formula; symmetry; experiment; method; result
YRh2Si2; I4/mmm; -; r2SCAN; "a-axis plasma energy 3.7 eV; ω_p (E ∥ c) 5.3 eV"
HfZrC2; R-3m; -; PBEsol + spin-orbit coupling; "a-axis plasma energy 3.2 eV; ω_p (E ∥ c) 3.2 eV"
LaNiGe2; Cmcm; -; r2SCAN; "a-axis plasma energy 4.6 eV; Drude plasma frequency along b 3.3 eV; ω_p (E ∥ c) 4.7 eV"
CaNi3Ga2; P6/mmm; -; r2SCAN; "plasma frequency ω_p 4.9 eV; rms Fermi velocity 0.69 ×10⁶ m/s; Allen–Dynes logarithmically averaged phonon energy 15 meV; ħω̄_2 18 meV; electron-phonon coupling constant λ times mean square phonon energy 74 meV²; phonon energy at which the cumulative electron-phonon coupling λ(ω) reaches half its total 16 meV"
PtSi; I4/mcm; PtSi (Pnma): plasma energy = 3.69 eV (film, IR ellipsometry); r2SCAN; "a-axis plasma energy 2.7 eV; ω_p (E ∥ c) 4.0 eV"